Calculated properties

1. Ni-Cu-Al compound NiCu$_{3}$Al$_{3}$ (space group R3m, No. 160): PBEsol V/N 13 Å³/atom
2. barium nickel fluoride BaNiF$_{6}$ (space group R$\bar{3}$m, No. 166): HSE06 V/N 14 Å³/atom
3. AgPdBrF2 (space group Cmcm): r2SCAN V/N 17 Å³/atom
4. calcium aluminum germanide Ca$_{3}$Al$_{2}$Ge$_{3}$ (space group Pnma, No. 62): r2SCAN V/N 23 Å³/atom
5. yttrium chromium fluoride YCrF$_{6}$ (space group Fm$\bar{3}$m, No. 225): r²SCAN+rVV10 V/N 17 Å³/atom
6. hafnium gold silicide Hf$_{3}$Au$_{4}$Si$_{2}$ (space group P$\bar{6}$2m, No. 189): r2SCAN V/N 18 Å³/atom
7. YCo3Ti2N4 (space group R-3m): r2SCAN V/N 12 Å³/atom
8. Hf(Si$_{0.25}$Ge$_{0.75}$)$_{2}$ (space group Cmcm, No. 63), substitutionally disordered alloy: r2SCAN V/N 17 Å³/atom
9. monazite lanthanum chromate(V): r²SCAN+U V/N 14 Å³/atom
10. ScC$_{6}$As (space group P6$_{3}$mc, No. 186): r2SCAN V/N 19 Å³/atom
11. titanium copper phosphide Ti$_{11}$CuP$_{8}$ (space group Pbam, No. 55): r2SCAN V/N 15 Å³/atom
12. Y-Zr-Sc-Zn compound Y$_{4}$ZrScZn$_{6}$ (space group C2/m, No. 12): HSE06 V/N 22 Å³/atom
13. Y-Fe-Al compound Y$_{6}$Fe$_{9}$Al$_{5}$ (space group I4/mcm, No. 140): r2SCAN V/N 19 Å³/atom
14. CeMg2Si2-type BaPd$_{2}$As$_{2}$: rev-vdW-DF2 V/N 22 Å³/atom
15. SnSSe (space group P6$_{3}$mc, No. 186): LDA V/N 23 Å³/atom
16. calcium iodide CaI$_{4}$ (space group P$\bar{1}$, No. 2): r²SCAN+rVV10 V/N 40 Å³/atom
17. CuGePS (space group R3m, No. 160): r2SCAN V/N 19 Å³/atom
18. Ti-Nb-Cu compound Ti$_{3}$NbCu$_{2}$ (space group P4/mmm, No. 123): PET-OMat-S (machine-learned potential) V/N 16 Å³/atom
19. Ba2Ta2O7 (space group Cmcm): r2SCAN V/N 15 Å³/atom
20. AlIn3SnO8 (space group Cm): r2SCAN V/N 14 Å³/atom
21. Hf36CuSn18P17 (space group P-3m1): r2SCAN V/N 20 Å³/atom
22. barium zirconium oxide BaZrO$_{3}$ (space group Imma, No. 74): optPBE-vdW V/N 15 Å³/atom; vs experiment: BaZrO3 (Pm-3m): volume 14.73 Å³/atom (diffraction)
23. Sc-Ir-Ga compound ScIrGa$_{2}$ (space group Cmcm, No. 63), pressure: 3 GPa: HSE06 V/N 16 Å³/atom
24. magnesium bismuth nitride Mg$_{2}$BiN (space group R$\bar{3}$m, No. 166): optB86b-vdW V/N 18 Å³/atom